DFT results

[r2SCAN] CaTa4O11 in P6322: r2SCAN band gap at room temperature = 3.39 eV; vs lab value: band gap = 4.5 eV (optical transmission)